Crystal & Space group & System & Functional & Result & measured \\
\hline
sodium calcium lutetium hydride NaCaLuH$_6$ & P-6 & +1.6% biaxial strain in the (11-20) plane & HSE06 & lattice constant a 5.829 Å; lattice constant c 3.460 Å; density 4.029 g/cm³; mean distance to the nearest neighbour 2.201 Å; shortest distance from H to its first shell of neighbours 2.164 Å; longest distance from H to its first shell of neighbours 2.639 Å & - \\
M'-TaYO$_4$ & P2/c & point defect Rh$_{\mathrm{Ta}}$, 1 in 4 & PBEsol & lattice constant a 5.088 Å; lattice constant b 5.430 Å; lattice constant c 5.288 Å; mean distance from the doped site to its 6 nearest neighbours 1.975 Å; change in volume per atom -0.101 % & - \\
Mg$_5$In$_2$Ga intermetallic & C2/m & - & r2SCAN & lattice constant a 6.325 Å; lattice constant b 6.325 Å; lattice constant c 9.136 Å & - \\
Sc$_2$Pd$_4$ZnIn intermetallic & R-3m & point defect Ta$_{\mathrm{Sc}}$, 1 in 8 & r2SCAN & lattice constant a 4.533 Å; lattice constant c 22.32 Å; mean distance from the doped site to its 14 nearest neighbours 2.931 Å; change in volume per atom -0.278 % & - \\
NbRu$_5$Al$_4$ intermetallic & P4/mmm & - & r2SCAN & lattice constant a 3.043 Å; lattice constant c 14.96 Å; density 8.468 g/cm³; mean distance to the nearest neighbour 2.603 Å; shortest distance between two atoms 2.566 Å & - \\
β-tungsten oxide (W$_{10}$O$_{29}$) & - & - & optB88-vdW & lattice constant a 12.139 Å; lattice constant b 3.805 Å; lattice constant c 23.821 Å; cell angle β 94.42 degrees & a = 12.08, b = 3.782, c = 23.62 Å (polycrystal, powder X-ray diffraction, on the paper's own axes) \\
Nb2W5C2N5 & P-6m2 & Zr substituting for W (site 1 of 3), 20% Zr & r2SCAN & lattice constant a 2.939 Å; lattice constant c 20.08 Å; mean distance from the doped site to its 6 nearest neighbours 2.323 Å; change in volume per atom 2.599 % & - \\
TiHf$_3$S$_5$Se$_3$ & Cm & point defect Sb$_{\mathrm{Se}}$ (next to 2 Hf and 1 Ti), 1 in 9 & r2SCAN+D3(BJ) & lattice constant a 12.52 Å; lattice constant b 7.220 Å; lattice constant c 6.050 Å; mean distance from the doped site to its 3 nearest neighbours 2.893 Å; change in volume per atom 0.658 % & - \\
IrNiCu intermetallic & I4mm & at 5 GPa & r2SCAN & lattice constant a 2.612 Å; lattice constant c 10.51 Å; density 14.56 g/cm³; mean distance to the nearest neighbour 2.501 Å; shortest distance from Cu to its first shell of neighbours 2.491 Å; longest distance from Cu to its first shell of neighbours 2.629 Å & - \\
titanium chloride TiCl$_4$ & P2$_1$/c & - & r2SCAN & lattice constant a 9.919 Å; lattice constant b 6.630 Å; lattice constant c 9.940 Å; cell angle β 102.02 degrees & - \\
Sr2(VO)3(SeO3)5 & Pnma & - & r2SCANh & lattice constant a 16.817 Å; lattice constant b 10.647 Å; lattice constant c 9.048 Å & a = 16.921, b = 10.644, c = 9.059 Å (293 K, diffraction, on the paper's own axes) \\
SrIrIn$_2$ intermetallic & Cmcm & - & r2SCAN & lattice constant a 4.380 Å; lattice constant b 11.09 Å; lattice constant c 8.018 Å; density 8.687 g/cm³; mean distance to the nearest neighbour 2.860 Å & a = 4.348, b = 11.026, c = 7.986 Å (powder, X-ray diffraction, on the paper's own axes) \\